HSE06+BSE gives Bi2SO5 (P1) (under 5 GPa) an Eb (lowest direct exciton) of 0.381 eV, a first bright exciton energy EX of 3.818 eV and a refractive index at 589 nm including excitonic effects of 2.466.
HSE06+BSE predicts that Sr2HgO3 (R-3m) (fixed Ba2HgO3 cell) has an Eb (lowest direct exciton) of 1.017 eV and a first bright exciton energy EX of 2.702 eV.
HSE06+BSE gives LuScTa2O8 (P2) (remark: doubtful) an Eb (lowest direct exciton) of 0.715 eV and a refractive index at 589 nm including excitonic effects of 2.224.
HSE06+BSE gives LaCmBr3Cl3 (P-6) (uniaxially strained by +3% along [11-20]) (remark: doubtful) an Eb (lowest direct exciton) of 0.975 eV, a first bright exciton energy EX of 4.159 eV and a refractive index at 589 nm including excitonic effects of 2.060.
HSE06+BSE gives AlB4N5 (I-4) (under biaxial strain of +4.5% in the (001) plane) an Eb (lowest direct exciton) of 0.299 eV and a refractive index at 589 nm including excitonic effects of 2.161.
HSE06+BSE gives calcium peroxide (Immm) (ε_biax = -2.25% in the (100) plane, all other strains zero) an Eb (lowest direct exciton) of 2.077 eV.
HSE06+BSE gives AsOF (Cc) (under biaxial strain of +2% in the (100) plane) an Eb (lowest direct exciton) of 1.290 eV, a first bright exciton energy EX of 4.360 eV and a refractive index at 589 nm including excitonic effects of 1.883.
HSE06+BSE gives cadmium cyanamide (R-3m) (+3.6% shear deformation between [11-20] and [0001]) an Eb (lowest direct exciton) of 0.448 eV and a refractive index at 589 nm including excitonic effects of 2.177.
HSE06+BSE predicts that Li4OBr2 (I4/mmm) has an Eb (lowest direct exciton) of 0.510 eV, a first bright exciton energy EX of 5.702 eV and a refractive index at 589 nm including excitonic effects of 1.999.
G0W0+BSE gives BiIn2FeO6 (R3) (remark: not the ground state) an Eb (lowest direct exciton) of 0.508 eV, a first bright exciton energy EX of 3.432 eV and a refractive index at 589 nm including excitonic effects of 2.341.
HSE06+BSE gives Si2N2O (Cmc21) (-0.5% uniaxial strain along [001]) an Eb (lowest direct exciton) of 0.518 eV and a refractive index at 589 nm including excitonic effects of 1.868. As measured, unstrained Si2N2O (Cmc21) has a refractive index of 1.855 (at 589 nm, middle principal value).
HSE06+BSE predicts that Cs2InF5 (P4/mmm) has an Eb (lowest direct exciton) of 2.299 eV, a first bright exciton energy EX of 5.146 eV and a refractive index at 589 nm including excitonic effects of 1.489.
G0W0+BSE gives titanium orthosilicate (Pmc2_1) an Eb (lowest direct exciton) of 0.871 eV and a refractive index at 589 nm including excitonic effects of 1.832.
G0W0+BSE predicts that CsFeF6 (R-3m) has an Eb (lowest direct exciton) of 3.885 eV and a first bright exciton energy EX of 3.269 eV.
HSE06+BSE predicts that Ca3PbF8 (Pm-3m) (under biaxial strain of +0.8% in the (001) plane) has an Eb (lowest direct exciton) of 1.441 eV, a first bright exciton energy EX of 5.571 eV and a refractive index at 589 nm including excitonic effects of 1.682.
G0W0+BSE gives silver cyanide (R3m) (ε_biax = +1% in the (11-20) plane, all other strains zero) an Eb (lowest direct exciton) of 1.075 eV, a first bright exciton energy EX of 5.061 eV and a refractive index at 589 nm including excitonic effects of 1.863. Experimentally, unstrained AgCN (trigonal, R3m) has a refractive index of 1.685 (at 589 nm, in the basal plane).
HSE06+BSE predicts that LiF (Fm-3m) (-0.8% biaxial strain in the (110) plane) has an Eb (lowest direct exciton) of 2.136 eV, a first bright exciton energy EX of 9.422 eV and a refractive index at 589 nm including excitonic effects of 1.480. As measured, unstrained LiF (Fm-3m) has an exciton binding of 1.6 eV (an estimate from experimental data aided by calculation) and a refractive index of 1.39 (at 580 nm).
HSE06+BSE predicts that CH3GeNO (Pnma) (at 2 GPa) has an Eb (lowest direct exciton) of 2.013 eV, a first bright exciton energy EX of 4.985 eV and a refractive index at 589 nm including excitonic effects of 1.796.
HSE06+BSE gives YLuH2O2S2 (Pm) (under biaxial strain of +1.2% in the (001) plane) (remark: doubtful) an Eb (lowest direct exciton) of 0.521 eV.
HSE06+BSE predicts that SrMgS2O8 (P-3m1) has an Eb (lowest direct exciton) of 1.194 eV and a refractive index at 589 nm including excitonic effects of 1.648.
HSE06+BSE gives AuAsO4 (I-4) an Eb (lowest direct exciton) of 1.810 eV and a first bright exciton energy EX of 2.213 eV.
HSE06+BSE gives CsHO (Cmc2_1) an Eb (lowest direct exciton) of 0.729 eV, a first bright exciton energy EX of 4.751 eV and a refractive index at 589 nm including excitonic effects of 1.848.
HSE06+BSE gives La3YO4F4 (I4mm) (remark: doubtful) an Eb (lowest direct exciton) of 1.131 eV, a first bright exciton energy EX of 5.180 eV and a refractive index at 589 nm including excitonic effects of 1.908.
HSE06+BSE predicts that SrO2 (Pnma) (-1.6% biaxial strain in the (001) plane) has an Eb (lowest direct exciton) of 2.572 eV.